First-principles data

crystal; symmetry; system; theory; result; experiment
intermetallic BaCu2Ag; R-3m; -; r²SCAN; states at the Fermi level 0.41 per eV per atom; -
Y8SiAs4S3; R-3m; -; r²SCAN; "elastic constant (C11) 158 GPa; elastic constant (C12) 40.8 GPa; elastic constant (C13) 53.8 GPa; elastic constant (C33) 143 GPa; elastic constant (C44) 71.0 GPa; elastic constant (C14) -18.1 GPa"; -
calcium scandium tantalum oxide (Ca2ScTaO6); P4/mmm; -; MACE-MPA-0 (machine-learned potential); lowest optical phonon at the zone centre (negative if imaginary) -221.3 cm⁻¹; -
nickel zinc silicide (Ni2Zn3Si); Fd-3m; (100) surface, nonmagnetic calculation; r²SCAN; surface energy 1.49 J/m2; -
aluminum chromium sulfide (Al2CrS4); Imma; -; r²SCAN; volume 18.2 Å³/atom; -
Rb3HSe; Pm-3m; -; r²SCAN+rVV10; electron effective mass 0.36 m_e; -
YP5O14; C2/c; at 600 K; r²SCAN; "lattice thermal conductivity (a) 1.4 W/(m K); lattice thermal conductivity (b) 1.3 W/(m K); lattice thermal conductivity (c) 1.3 W/(m K)"; -
scandium iron silicide (Sc3Fe4Si4); Immm; -; r²SCAN; calculated band gap 0.00 eV; -
ScTa3C4; Cmmm; -; r²SCAN; "states at the Fermi level per eV per atom of its element (Sc 3d) 0.20; states at the Fermi level per eV per atom of its element (Ta 5d) 0.41; states at the Fermi level per eV per atom of its element (C 2p) 0.14"; -
alpha-tellurium dioxide; P41212; ε_[001] = +1%, uniaxial; LDA; calculated smallest direct gap 2.998 eV; unstrained TeO2 (alpha-TeO2 (paratellurite), P41212): smallest direct gap = 3.79 eV (powder, diffuse reflectance spectroscopy)
GdCrOSe2; C2/m; 155Gd Mössbauer spectrum; r²SCAN; "isomer shift against a source in SmPd3 (Gd) 0.59 mm/s; quadrupole coupling (Gd) 8.07 mm/s; field gradient Vzz (Gd) 18.3 ×10²¹ V/m²; field gradient's asymmetry (Gd) 0.12"; -
Al2SiS; I-42d; mobile electrons; HSE06+SOC; "Seebeck coefficient at 300 K (doping 1e+18 per cm³) -420 μV/K; Seebeck coefficient at 300 K (doping 1e+19 per cm³) -231 μV/K; Seebeck coefficient at 300 K (doping 1e+20 per cm³) -87 μV/K; Seebeck coefficient at 300 K (doping 1e+21 per cm³) -28 μV/K"; -
intermetallic Zr2Ga2Al; P4/mbm; -; r²SCAN; "interband ε2 (3 eV) 19; interband ε2 (5 eV) 11"; -
cesium neptunium titanium sulfide (CsNpTiS4); P-1; -; r²SCAN+rVV10; "energy above hull 30 meV/atom; cohesive energy 5.06 eV/atom; density 4.51 g/cm³; formation energy with spin-orbit coupling -1.762 eV/atom"; -
lanthanum manganese iridium silicide (La2MnIr3Si4); P-4m2; -; r²SCAN; largest spin moment within a sphere 3.40 μB; -
hexagonal BaAl2O4(0001)/rhombohedral InSe(0001); -; -; r²SCAN+rVV10; "work of separation 0.32 J/m²; shortest distance across 2.89 Å; interface dipole 0.44 eV"; -